DFT results

zincblende BP in F4̄3m, +3.38% shear deformation between [110] and [001]; r2SCAN+D4; hole eff. mass (directional harmonic avg.): 0.279 m_e; strain energy per atom: 8.319 meV per atom; τ: 6.856 GPa
CsKNaSb in P-6m2; PBE; magnetic moment: 0.00 μB/atom
Ca₃O₂ in P3̄m1; r2SCAN+rVV10; cell volume per atom: 17.9 Å^3/atom
CuI in R3̄m; r2SCAN+D4; me*: 0.27 m_e; vs measured: CuI (cubic (Td)): electron mass 0.3 m_e (single crystal)
SrAgP in P6₃/mmc, temperature: 300; Boltzmann equation in PET-MAD, on a structure that the potential relaxed and DFT didn't; off-diagonal fraction κOD/κL at 300 K (phonon Boltzmann transport, MLFF): 2 %; four-phonon scattering fraction for heat-carrying phonons at 300 K (BTE, MLIP): 12 %; thermal-conductivity-weighted median phonon mean free path at 300 K from the BTE with a machine-learning interatomic potential: 16.5 nm
A15 Zr₃Sn; r2SCAN; ΔEf: -0.40 eV per atom
EuPb₂As₂ in P3̄m1, face: (0 0 1); r2SCAN+rVV10; weighted surface energy of the Wulff shape: 0.38 J/m2; Wulff area fraction of the main facet family: 51 %; particle flatness (Wulff model): 2.9; elongation of the equilibrium crystal habit: 1; formation energy ΔEf for a 5 nm crystallite: -0.570 eV per atom; relative area of the {0001} form in the equilibrium morphology: 51 %
PtCu in P-6m2; PBEsol; e-ph-limited resistivity at 300 K, minimised over current direction: 3.59 μΩ·cm; electrical resistivity anisotropy ratio (max/min): 1.93; phonon-limited electrical resistivity at 77 K from the Ziman formula: 0.72 μΩ·cm; temperature coefficient of resistivity (TCR) due to electron-phonon scattering at 300 K: 0.36 % per K; Drude scattering time τ at 300 K: 23.5 fs; PBEsol plasma energy: 6.98 eV
K₂Ge₄O₉ in P6₃/m; r2SCAN; mass density: 4.13 g/cm3; E_compound − E_competing phases: 23 meV per atom; cohesive energy of the solid: 4.76 eV per atom; vs measured: K2Ge4O9 (phase not stated): density 4.12 g/cm³ (294.65 K)
wurtzite GaN, at 12 GPa; LDA; cell volume per atom: 10.6 Å^3/atom; vs measured: GaN (P63mc) at ambient pressure: volume 11.52 Å³/atom (diffraction)
ordered CrSeBr₀.₅Cl₀.₅ in Pmm2; r2SCAN+rVV10; ΔEf: -1.05 eV per atom
perovskite CsCdF₃; PBEsol (remark: without LO-TO splitting); highest phonon wavenumber at q = 0 (without LO–TO splitting): 374 cm^-1
CoIrP(001) in P4/nmm; RPBE; adsorption energy of atomic oxygen at the GGA-RPBE level: 0.25 eV
SrAgAs in P6₃/mmc, lead on the silver site (Pb_Ag), substitution level 1/8; r2SCAN; substitution energy E_sub: 1.64 eV
AlB2-type ZrB₂; PBEsol; unit cell dimension a: 3.155 angstrom; cell parameter along the c axis: 3.511 angstrom; mass density: 6.191 g/cm3; ⟨dNN⟩: 2.058 angstrom; Zr–neighbour distance averaged over the 12 closest atoms: 2.530 angstrom; vs measured: a = 3.16, c = 3.53 Å (AlB2 type, approximate), density 6.08 g/cm³
Ge₂Br in P3̄m1; r2SCAN+D4; ΔEf: -0.27 eV per atom
ordered UO₂Br₁.₅Cl₀.₅ in C2/m; r2SCAN+U; magnetic moment: 0.00 μB/atom
LiBi₃S₅ in C2/m; r2SCAN+rVV10; ΔEf: -0.64 eV per atom
ReAg₂Cl₆ in R3̄, 2D form, 1 ML; rev-vdW-DF2; cleaving energy: 0.26 J/m2
Ba2Mg in I4/mmm; r2SCAN; mass density: 3.27 g/cm3; cohesive energy of the solid: 1.97 eV per atom
CrSiF₆ in P1̄; r2SCAN+rVV10; mass density: 3.58 g/cm3; E_compound − E_competing phases: -2 meV per atom; cohesive energy of the solid: 4.91 eV per atom
CdTlSb in Pnma; r2SCAN+rVV10; cell volume per atom: 28.7 Å^3/atom; vs measured: volume 28.34 Å³/atom (diffraction)
Ba₂NiPdH₅ in I4mm; r2SCAN; magnetic moment: 0.03 μB/atom
C₂HO₂NS₂ in P2₁/c; r2SCAN+D4; magnetic moment: 0.00 μB/atom